Crystal	Space group	Theory	V_RPA [Å³ per atom]	observed
Mo2Be17	R-3m	the RPA on the volume (on r²SCAN's orbitals)	8.51	-
BaHgS₂	Pmc2₁, orthorhombic	the RPA on the volume (on r²SCAN's orbitals)	27.70	volume 27.86 Å³/atom (296 K, diffraction)
LiReO4	P63mc	the RPA on the volume (on r²SCAN's orbitals)	25.22	LiReO4 (P-1): volume 14.47 Å³/atom (diffraction)